Formula	Space group	Theory	Result	experimental value
Cu4SiP8	No. 88	r2SCAN	mean linear thermal expansion (1000 K) 13.3 ppm/K	-
Fe2Al3Si	No. 227	r2SCAN	mean linear thermal expansion (100 K) 4.7 ppm/K; mean linear thermal expansion (200 K) 9.5 ppm/K; mean linear thermal expansion (300 K) 11.1 ppm/K; mean linear thermal expansion (400 K) 11.7 ppm/K; mean linear thermal expansion (500 K) 12.0 ppm/K; mean linear thermal expansion (700 K) 12.2 ppm/K	-
Y3GaO6	No. 36	r2SCAN	mean linear thermal expansion (100 K) 3.4 ppm/K; mean linear thermal expansion (200 K) 6.6 ppm/K; mean linear thermal expansion (300 K) 8.1 ppm/K; mean linear thermal expansion (400 K) 8.8 ppm/K; mean linear thermal expansion (500 K) 9.2 ppm/K; mean linear thermal expansion (700 K) 9.6 ppm/K	linear thermal expansion coefficient 10.7 10⁻⁶/K (polycrystal, 69.98% dense, 295 to 1273 K, dilatometry)
ScGe2	Cmcm	r2SCAN	mean linear thermal expansion (1000 K) 15.2 ppm/K	-